* Al4TeSe5 (space group C2): r2SCAN volume per atom 21.6 Å3/atom
* WO3 (space group P2_13): r2SCAN+U volume per atom 17.0 Å3/atom [measured: WO3 (P21/c): volume 13.24 Å³/atom (diffraction)]
* V5B2As (space group I4/mcm): r2SCAN volume per atom 11.2 Å3/atom
* TiSi3NbC5 (space group P3m1): MACE-MPA-0 (machine-learned potential) volume per atom 11.8 Å3/atom
* Zr4P3O (space group Cmmm): MS-PBEl volume per atom 17.0 Å3/atom
* ZrN2O5 (space group P-1): r2SCAN+rVV10 volume per atom 14.9 Å3/atom
* TiIrO4 (space group Pc): r2SCAN volume per atom 10.6 Å3/atom
* MgHg2S3 (space group Cc), -2.4% uniaxial strain along [010]: PBEsol+D3(BJ) volume per atom 23.7 Å3/atom
* Zr3SnO8 (space group P-43m): revTPSS volume per atom 11.3 Å3/atom
* Ca2Ag2SiO5 (space group P-1): r2SCAN volume per atom 17.2 Å3/atom
* SrNiIn6 (space group P4/mmm): r2SCAN volume per atom 24.9 Å3/atom
* Ac2Ti2O7 (space group Imma): r2SCAN volume per atom 13.5 Å3/atom
* SrBi2O6 (space group P-31m): r2SCAN+rVV10 volume per atom 15.8 Å3/atom [measured: volume 15.77 Å³/atom (diffraction)]
* SrTaVO6 (space group P2_1/c): r2SCAN volume per atom 13.9 Å3/atom
* Sc5SeS4 (space group R-3m): PBEsol volume per atom 17.5 Å3/atom
* Ca3Cu2O5 (space group Immm): MACE-MPA-0 (machine-learned potential) volume per atom 12.6 Å3/atom